[DFT (r2SCAN)] SrScRuO6 in P312, at 300 K: wavenumber below which vibrational modes carry 50% of the heat current = 53 cm^-1, wavenumber below which vibrational modes carry 90% of the heat current = 167 cm^-1
[DFT (r2SCAN)] HfTa2Fe9 in #166: Hf 5d orbital occupancy per atom = 3.1, EF-referenced center of mass of the occupied Hf 5d partial DOS = -2.64 eV, Ta 5d orbital occupancy per atom = 4.1, EF-referenced center of mass of the occupied Ta 5d partial DOS = -2.80 eV, Fe 3d orbital occupancy per atom = 6.8, EF-referenced center of mass of the occupied Fe 3d partial DOS = -2.69 eV
[DFT (r2SCAN)] Ta5Ru3 in Cmmm: unscreened plasma energy of the conduction electrons = 3.90 eV, unscreened plasma energy (minimum over polarisation directions) = 3.29 eV, lowest plasmon frequency = 16.14 eV, percentage of solar radiation absorbed by an opaque slab = 38 %, daylight transmittance of a 10 nm film = 12 %, width of the hyperbolic region = 0.00 eV
[DFT (r2SCAN)] Ti6RhIr in Cmmm: maximum sphere-projected spin moment = 1.15 μB
[DFT-PBEsol] Y5SiSe5 in #12, (100)-oriented surface, film thickness 18.2 Å: surface energy per unit area = 1.29 J/m^2
[r2SCAN+DMFT at 600 K, paramagnetic] HfV3O9 in Cc: maximum instantaneous local moment along a single axis (DMFT) = 1.56 μB, largest long-time local moment (z component, paramagnetic DMFT) = 0.85 μB
[r2SCAN+rVV10 with HSE06 band edges] 1L-MoSeS/1L-PtSeTe (remark: this method failed a lab check: barrier for holes): valence band discontinuity ΔEv (positive if higher in PtSeTe) = 1.31 eV
[r2SCAN with HSE06 band edges] CaAgSb in #62, oxygen replacing antimony (OSb), under the most favorable growth conditions for the defect: defect formation energy E^f for a mid-gap Fermi level = 2.74 eV
[DFT (r2SCAN)] Pd7Bi in #225: imaginary part of the interband dielectric function at 3 eV = 14, imaginary part of the interband dielectric function at 5 eV = 5.4
[DFT (r2SCAN)] silica in #9: stiffness matrix element C44 = 26.6 GPa, stiffness matrix element C55 = 35.3 GPa, stiffness matrix element C66 = 15.7 GPa, stiffness matrix element C15 = -1.8 GPa, stiffness matrix element C25 = -23.1 GPa, stiffness matrix element C35 = -1.6 GPa
[DFT (r2SCAN)] Y2Pt5Au in #55: theoretical band gap = 0.00 eV
[strained cells' levels (r2SCAN, without spin-orbit coupling)] AgCuWTe4 in I222, temperature: 600, bands: hse06, carriers: holes, doping: 19: deformation potential constant for holes = 1.9 eV
[hybrid DFT (HSE06)] Mn5Fe(PO4)6 in #1: theoretical band gap = 2.01 eV
[DFT-PBEsol] Mg2SiO4 in Fd-3m (remark: without LO-TO splitting): top zone-centre optical mode = 808 cm^-1 [measured: highest zone-centre phonon = 834 cm⁻¹ (Raman)]
[r2SCAN with spin–orbit coupling] Cs2MgH4 in #139: SOC-corrected r2SCAN band gap = 3.53 eV
[r2SCAN with spin–orbit coupling] La2InN3 in #15: SOC-corrected r2SCAN band gap = 2.05 eV